Simulation summary

crystal  space group  system  lab value  theory  remark  result
BaClNSr  No. 160  (11-20) surface, 7.9 Å film  -  HSE12s  -  calculated E_gap 1.5 eV
IrPt5  No. 65  -  -  DFT (r2SCAN)  -  ρλ product along the least favorable axis 5.70 ×10⁻¹⁶ Ω m²
ruthenium(III) bromide (RuBr3)  No. 12  -  RuBr3 (Pmmn): density = 5.34 g/cm³ (single crystal, X-ray density)  r2SCAN+rVV10  -  calculated density 5.474 g/cm3; average nearest-neighbor distance ⟨dNN⟩ 2.497 angstrom; unit cell dimension a 6.313 angstrom; b-axis length 10.76 angstrom; cell length c 6.438 angstrom; lattice angle β of the conventional cell 109.0 °
ZnSiAs2  R3m  at 600 K  -  DFT (r2SCAN)  -  median free path ℓ of the phonons that carry heat 64 nm; median phonon group velocity (heat-carrying modes) 2.6 km/s; median lifetime of heat-carrying phonons 25 ps
NbRh  -  (001) slab, about 11 Å thick, with Ta for the outermost Nb  -  DFT-PBEsol  -  electronic density of states near the Fermi level (within about 0.2 eV) 0.728 states/eV per atom
ordered CdTe0.75Se0.25  No. 121  -  -  hybrid DFT (HSE06)  -  calculated E_gap 1.4 eV
Au4PdSc5  No. 123  -  -  DFT (r2SCAN)  -  palladium electric field gradient (Vzz) -0.04 ×10²¹ V/m²
Ac3N2Sb  No. 63  -  -  hybrid DFT (HSE06)  -  calculated smallest valence-to-conduction band separation at the same k-point 1.58 eV; calculated band gap with SOC 1.39 eV; calculated SOC-corrected minimum direct gap 1.44 eV
MoSe4Te4W3  No. 156  -  -  r2SCAN+rVV10  -  ΔEf -0.4 eV/atom
GeLuPt3  No. 99  -  -  DFT-PBEsol  without LO-TO splitting  highest optical phonon frequency at Γ 300 1/cm
SrV3(BO3)4  P1  -  -  r2SCAN+U  -  distance to the convex hull 43 meV/atom; calculated density 3.90 g/cm3
CaO10S6Sb10  No. 15  La atom occupying a Ca lattice site (La_Ca), in the growth that favours it most  -  r2SCAN with HSE06 band edges  further charges may be stable; The perfect crystal gains by a distortion that a defect or a carrier set off in another calculation, so it is probably unstable at 0 K, and these numbers are for the undistorted form  formation energy in the +1 charge state with the Fermi level at the valence band maximum -1.29 eV; formation energy in the 0 charge state with the Fermi level at the valence band maximum 1.15 eV
KO6SV  No. 19  -  -  DFT (r2SCAN)  -  calculated E_gap 2.0 eV
rutile stannic oxide  -  +3% biaxial strain in the (100) plane  unstrained SnO2 (P42/mnm): volume = 11.92 Å³/atom (diffraction)  PET-OMAD-S+D3(BJ) (machine-learned potential)  -  cell volume per atom 12 Å³ per atom
FeMn2O4  No. 141  -  -  r2SCAN+U  -  elastic stiffness constant C11 297 GPa; elastic stiffness constant C12 79.4 GPa; elastic stiffness constant C13 108 GPa; elastic stiffness constant C33 179 GPa; elastic stiffness constant C44 62.0 GPa; elastic stiffness constant C66 23.6 GPa
CrNdOSSe  No. 12  temperature: 300  -  Boltzmann equation in the hybrid HSE06  without scattering by spins  directionally averaged HSE06 κL at 300 K 7.6 W/(m K); phonon thermal conductivity κph in the direction where it is lowest, from the Boltzmann equation with HSE06 at 300 K 5.61 W/(m K); κL,max/κL,min at 300 K (HSE06, BTE) 1.92